r²SCAN predicts that SrAg2P4O12 [P4/nbm] has an elastic constant C11 of 114 GPa, an elastic constant C12 of 60.6 GPa, an elastic constant C13 of 56.8 GPa, an elastic constant C33 of 113 GPa, an elastic constant C44 of 26.7 GPa and an elastic constant C66 of 43.9 GPa.
r²SCAN predicts that Mg2Ir2Ge [Immm] has a DOS at the Fermi level of 0.38 per eV per atom.
r²SCAN gives Y4Pd3Si (yttrium palladium silicide) [Pmm2] a hyperbolic bandwidth of 0.00 eV and a ⟨ε2^inter⟩ (800–2500 nm) of 33.
r²SCAN predicts that a (100)-oriented surface of InAlAsSb [Pmn21] (film 19.5 angstroms in thickness) has a surface energy of 0.54 J/m2.
r2SCAN+rVV10 with HSE06 band edges predicts that C49 ZrSi2 (010) on top of tetragonal AgLaOS (001) (remark: this method failed a lab check: a barrier's change between two metals on one substrate) has an n-type Schottky barrier of -0.0345 eV and a p-type Schottky barrier of 2.43 eV.
LC-ωPBE predicts that MgGa2PbN4 (magnesium gallium lead nitride) [I-42m] (lattice parameters set to MgGa2SnN4 values) has a calculated lowest direct bandgap of 6.813 eV.
r2SCAN+rVV10 gives Fm-3m Co2MnAl(100) on F-43m ZnTe(100) a closest atomic contact across the interface of 2.39 Å and an interfacial dipole of -1.37 eV.
r²SCAN gives the Y-Pd-In compound YPdIn5 [P4/mmm] an elastic constant C11 of 120 GPa, an elastic constant C12 of 35.7 GPa, an elastic constant C13 of 52.5 GPa, an elastic constant C33 of 115 GPa, an elastic constant C44 of 22.7 GPa and an elastic constant C66 of 29.0 GPa.
r²SCAN predicts that an atomically thin sheet of silver(I) fluoride (AgF) has an a-axis lattice constant of 3.338 Å, a mean nearest-neighbour (NN) spacing of 2.378 Å, a separation of the outermost nuclei along the surface normal of 2.882 Å, a minimum distance from Ag to its nearest neighbors of 2.378 Å and a longest Ag bond length in the first coordination shell of 2.378 Å.
HSE gives a substitutional Sn impurity at the In site (Sn_In) in ZnIn2Te3Se [P1] (position 1a, x/a = 0.24, y/b = 0.76, z/c = 0.48) a (+/0) thermodynamic transition level above the valence band edge of 1.18 eV, a (+/0) thermodynamic transition level below the conduction band edge of 0.46 eV, a (0/−) thermodynamic transition level above the valence band edge of 1.29 eV and a (0/−) thermodynamic transition level below the conduction band edge of 0.35 eV.
r2SCAN+U predicts that ZnMn3O7 (zinc manganese oxide) [R-3] (T = 300 K) has a median velocity of phonons carrying heat along the best-conducting direction of 3.8 km s⁻¹ and a median phonon scattering time for heat-carrying modes in the direction of best heat conduction of 31 ps.
Experimentally, ZrCo (Pm-3m) has a formation enthalpy of -71.6 kJ/mol, or -0.371 eV/atom (298 K, direct synthesis calorimetry). PET-OMATPES (a learned potential that was trained on r2SCAN), at its own relaxed structure and not DFT's gives B2 ZrCo [Pm-3m] a ΔHf of -0.34 eV/atom.
r2SCAN + SOC gives the Fe-Ni-Zn compound FeNi6Zn2 [P-62m] a magnetization due to electron spin of 0.62 T.
r2SCANh predicts that AuGaS2 [Ibam] (remark: without LO-TO splitting) has a top zone-centre optical mode of 397 1/cm.
r²SCAN gives non-crystalline (In2O3)0.333(HfO2)0.32(ZnO)0.187(SnO2)0.16 (remark: a learned potential made the glass) a dielectric constant κ (static) of 17.608.
r2SCAN+rVV10 predicts that a film of cubic FeCo (110) on orthorhombic MoO3 (100) has a closest atomic contact across the interface of 1.92 Å and an interfacial dipole of -1.47 eV.
rev-vdW-DF2 predicts that Li2RhGa [F-43m] (+1.2% biaxial strain in the (001) plane) has a mean density of states in a window of roughly ±0.2 eV centred on EF of 0.338 states/eV per atom, a ⟨vF⟩ of 7.551 10⁵ m/s, an energy relative to the unstrained structure of 1.206 meV/atom and a half-trace of the in-plane stress tensor (compression negative) of 1.105 GPa.
r²SCAN predicts that a (001)-oriented surface of Zr4CoP (zirconium cobalt phosphide) [P4/mcc] (top layer a half-occupied layer of CoP, then 4 Zr) has a Co surface-atom displacement along the outward normal, referenced to the slab center of -0.17 Å and a P surface-atom displacement along the outward normal, referenced to the slab center of -0.34 Å.
GGA-PBEsol gives BaIr2P2 (barium iridium phosphide) [I4/mmm] a mean density of states in a window of roughly ±0.2 eV centred on EF of 0.516 states/eV per atom, a Drude ħω_p (rms average over x, y and z) of 4.334 eV, a ħω_p,ab of 4.301 eV, an unscreened plasma frequency along c of 4.398 eV, an orientation-averaged ρλ product of 14.47 10⁻¹⁶ Ω m² and a ρλ perpendicular to the c-axis of 14.79 10⁻¹⁶ Ω m².
r2SCAN + SOC gives Cu2Nb8O21 (copper niobium oxide) [C2/m] (remark: The undoped crystal's own electrons and holes change the coefficient by 10 μV/K or more up to 10¹⁸ per cm³ at 600 K and up to 10¹⁹ at 900 K, and the second set's often at heavier doping and lower temperature too. Those values, of which some even have their sign reversed, hang on the gap, and on giving electrons and holes the same relaxation time. r2SCAN usually makes a gap too narrow. HSE06 gives these bands a gap of 2.09 eV; The holes are so heavy that they may hop rather than move in bands, which the calculation assumes) an undoped thermopower S at 600 K with relaxation time inversely proportional to the DOS of -775 μV K⁻¹ and an undoped thermopower S at 900 K with relaxation time inversely proportional to the DOS of -490 μV K⁻¹.
r²SCAN gives Al7VW12O48 (aluminum vanadium tungsten oxide) [P1] a D_calc of 5.05 g/cm³, an energy relative to competing phases of 16 meV/atom and a cohesive energy per atom of 6.42 eV/atom.
r²SCAN gives BaPdO3 (barium palladium oxide) [P63mc] (remark: signs depend on the cell's orientation) a d15 of 29.3 pC/N, a d31 of 4.6 pC/N and a d33 of 8.9 pC/N.
r²SCAN predicts that the Fe-Ni-In compound FeNi12In3 [P4/mmm] has an average Bader volume of Ni of 11.9 Å³, an average Bader volume of Fe of 10.2 Å³ and an average Bader volume of In of 14.0 Å³.
r²SCAN gives Ga3N2 (gallium nitride) [P3m1] a D_calc of 6.19 g/cm³, an energy relative to competing phases of 34 meV/atom, a cohesive energy per atom of 4.11 eV/atom and a Fermi-level density of states of 0.07 per eV per atom.
r²SCAN gives Sc2PdGe (scandium palladium germanide) [P21/m] a B0 of 102 GPa.
HSE gives a substitutional Ge impurity at the P site (Ge_P) in Zn2Si2PAs3 [C2] (substituted fraction x = 1/4) a calculated energy separation between the highest filled and lowest empty states of 0.000 eV.
r²SCAN gives CeAm2O6 (cerium americium oxide) [P-3m1] a shortest Am–O bond length of 2.32 Å and a shortest Ce–O bond length of 2.34 Å.
r2SCAN + SOC gives electrons in CuGe2P3 [Cc] (remark: The undoped crystal's own electrons and holes change the coefficient by 10 μV/K or more up to 10¹⁸ per cm³ at 300 K, up to 10¹⁹ at 600 K and up to 10²⁰ at 900 K, and the second set's often at heavier doping and lower temperature too. Those values hang on the gap, and on giving electrons and holes the same relaxation time. r2SCAN usually makes a gap too narrow. HSE06 gives these bands a gap of 0.64 eV) a maximum power factor per unit relaxation time (PF/τ) for Seebeck magnitudes ≥ 100 μV/K at 300 K of 3.7 ×10¹⁰ W/(m K² s) and a maximum power factor per unit relaxation time (PF/τ) for Seebeck magnitudes ≥ 100 μV/K at 600 K of 27 ×10¹⁰ W/(m K² s).
r²SCAN gives Y3Ni2Be2Si4 (yttrium nickel beryllium silicide) [Immm] (spin-orbit: if heavy) a logarithmic average phonon frequency ω_log of 22.6 meV and a λ⟨ω²⟩ (r2SCAN, with any SOC correction) of 269 meV².
r2SCAN+rVV10 with HSE06 band edges predicts that Ni (111) deposited on SrMoO4 (001) has an n-type Schottky barrier of 1.04 eV.
r²SCAN predicts that the Mg-Ni compound Mg6Ni5 [Immm] has an avg. Bader charge (Mg) of 1.52 e and an avg. Bader charge (Ni) of -1.82 e.
r2SCAN with HSE06 band edges predicts that a substitutional La impurity at the Ba site (La_Ba) in BaAgScS3 (barium silver scandium sulfide) [Pnma] has a (+/0) thermodynamic transition level above the valence band edge of 1.84 eV and a (+/0) thermodynamic transition level below the conduction band edge of 0.04 eV.